r2SCAN+rVV10 predicts that GaSe monolayer supported on Ir(111) has a unrelaxed work of separation of 0.911 J/m², a spacing of 2.44 Å, a work function of the contact of 5.59 eV and a change of vacuum level on adding the sheet of -1.28 eV.
SOGGA gives Mg7Zn (Fm-3m) a calculated band gap of 0.00 eV.
r2SCAN gives tetragonal Hf5Ru4Co(101) (No. 123) (6.3 Å thick film) a work function of 3.63 eV.
SevenNet-l3i5 (machine-learned potential) predicts that orthorhombic Ca3NiN3 (No. 63) has an energy of formation of -0.60 eV/atom.
r2SCAN+rVV10 gives orthorhombic ordered Cs0.8Rb0.2Br (No. 71) an electrons per atom (filled shells, Cs 5p) of 6.0, a band centre from the valence band top (filled shells, Cs 5p) of -6.23 eV, an electrons per atom (filled shells, Rb 4p) of 6.0, a band centre from the valence band top (filled shells, Rb 4p) of -8.83 eV, an electrons per atom (filled shells, Br 4p) of 5.8 and a band centre from the valence band top (filled shells, Br 4p) of -0.30 eV.
r2SCAN gives tetragonal Rb2CuF6 (No. 139) a volume of 16.7 Å³/atom.
HSE06 predicts that a V(Au) (q = 0) center (next to 1 Au, 1 In and 6 Sn) in trigonal PdAu3In3Sn3 (No. 156) (30-site supercell) has a density of states within about 0.4 eV of the Fermi level of 0.308 states/eV per atom.
r2SCAN+rVV10 predicts that SrCa3Pt (Pmn21) has an energy of formation of -0.45 eV/atom.
r2SCAN with hybrid band edges predicts that amorphous B0.9Ca0.1O1.45/GaSb (remark: a learned potential made the glass; this method failed its lab check) has an electron barrier of 3.424 eV and a hole barrier of 5.532 eV.
HSE06 with spin–orbit coupling gives electrons in M'-YTaO4 (P2/c) a Seebeck coefficient at 300 K (doping 1e+18 per cm³) of -628 μV/K, a Seebeck coefficient at 300 K (doping 1e+19 per cm³) of -430 μV/K, a Seebeck coefficient at 300 K (doping 1e+20 per cm³) of -237 μV/K and a Seebeck coefficient at 300 K (doping 1e+21 per cm³) of -79 μV/K.
r2SCAN+rVV10 predicts that orthorhombic La7Co2Bi3 (No. 65) has a resistivity times mean free path along worst axis of 48.9 ×10⁻¹⁶ Ω m² and a spin polarisation of current of -18 %.
PBEsol gives monoclinic Zr2OsSi2 (No. 12) a calculated band gap of 0.00 eV.
r2SCAN predicts that monoclinic ordered HgGeAs0.5P1.5 (No. 5) has a net moment of 0.00 μB/atom.
HSE06 predicts that triclinic C13H12Cl3N3Zn (No. 2) has a calculated band gap of 2.46 eV.
r2SCAN with spin–orbit coupling predicts that mobile electrons in orthorhombic La3InO6 (No. 36) has a Seebeck coefficient at 900 K (doping 1e+18 per cm³) of -568 μV/K, a Seebeck coefficient at 900 K (doping 1e+19 per cm³) of -371 μV/K, a Seebeck coefficient at 900 K (doping 1e+20 per cm³) of -184 μV/K and a Seebeck coefficient at 900 K (doping 1e+21 per cm³) of -47 μV/K.
r2SCAN gives LiMgPdSn-type TiFeCoAl an energy above hull of 0.0 meV/atom, a cohesive energy of 4.88 eV/atom and a density of 6.59 g/cm³.
r2SCAN predicts that a substitutionally disordered alloy of Fe0.267Co0.733Ti2S4 (No. 12) has a mean nearest neighbour distances (Fe–S) of 2.44 Å and a mean nearest neighbour distances (Co–S) of 2.42 Å.
r2SCAN predicts that Ta7Mo (Cmmm) has a lowest optical phonon at the zone centre (negative if imaginary) of 94.26 cm⁻¹.
r2SCAN+rVV10 with HSE06 band edges predicts that cubic SiGe(110) grown on monoclinic Pb2O3(100) has a valence offset (film less substrate) of 1.29 eV and a conduction offset (film less substrate) of 0.31 eV.
r2SCAN+rVV10 predicts that monoclinic Eu2SiSe4 (No. 11) has a mean Bader basin volume (Eu) of 21.0 Å³, a mean Bader basin volume (Si) of 7.8 Å³ and a mean Bader basin volume (Se) of 33.8 Å³.
r2SCAN+U predicts that tetragonal Cs2AgCuF6 (No. 139) has a field gradient Vzz (Cu) of -17.7 ×10²¹ V/m², a field gradient's asymmetry (Cu) of 0.00, a quadrupole coupling size (Cu) of 94.3 MHz and a highest NQR line (Cu) of 47.2 MHz.
SOGGA predicts that tetragonal K2CdCl2Br2 (No. 139) has a lowest optical phonon at the zone centre (negative if imaginary) of 29.71 cm⁻¹, a mean electronic relative permittivity of 3.090, a long-wavelength refractive index (mean over directions) of 1.758 and a birefringence (extraordinary less ordinary index) of 0.006.
r2SCAN predicts that FePt2O6 (P-31m) has a log moment slope with log volume of 0.29 and a hydrostatic bulk modulus of 184 GPa.
r2SCAN+rVV10 predicts that a-Nb0.27Te0.73O2.135 (remark: a learned potential made the glass) has a density of 5.32 g/cm³.
PET-OMat-S (machine-learned potential) gives hexagonal Ir2Si (No. 189) an elastic constant C11 of 222.4 GPa, an elastic constant C12 of 360.7 GPa, an elastic constant C13 of 175.6 GPa, an elastic constant C33 of 325.7 GPa and an elastic constant C44 of 105.5 GPa.
PBEsol gives KAlSeTe (I212121) an energy of formation of -0.89 eV/atom.
PBEsol+SOC predicts that tetragonal La2RhGa (No. 123) has a density of states within about 0.2 eV of the Fermi level of 0.827 states/eV per atom and a mean Fermi velocity of 3.908 10⁵ m/s.
r2SCAN predicts that rhombohedral Ca6ZnMnZr8O24 (No. 146) has a calculated band gap of 3.21 eV.
r2SCAN+rVV10 with HSE06 band edges predicts that TiO2(110) (P42/mnm) with a fcc Al(111) overlayer, fit 3 (remark: this method failed a lab check: a barrier's change between two metals on one substrate) has an electron barrier of 0.375 eV and a hole barrier of 3.00 eV.
r2SCAN predicts that orthorhombic MoRuP has a rms displacement at 298 K (P, a) of 0.062 Å, a rms displacement at 298 K (P, b) of 0.060 Å and a rms displacement at 298 K (P, c) of 0.059 Å.
optB86b-vdW gives rhombohedral TiTe2 (No. 166) a volume of 27.4 Å³/atom. In experiments on TiTe2 (P-3m1), the volume is 26.76 Å³/atom (diffraction).
HSE06 predicts that mobile electrons in tetragonal HoOCl (No. 129) has a Seebeck coefficient at 300 K (doping 1e+18 per cm³) of -466 μV/K, a Seebeck coefficient at 300 K (doping 1e+19 per cm³) of -278 μV/K, a Seebeck coefficient at 300 K (doping 1e+20 per cm³) of -126 μV/K and a Seebeck coefficient at 300 K (doping 1e+21 per cm³) of -44 μV/K.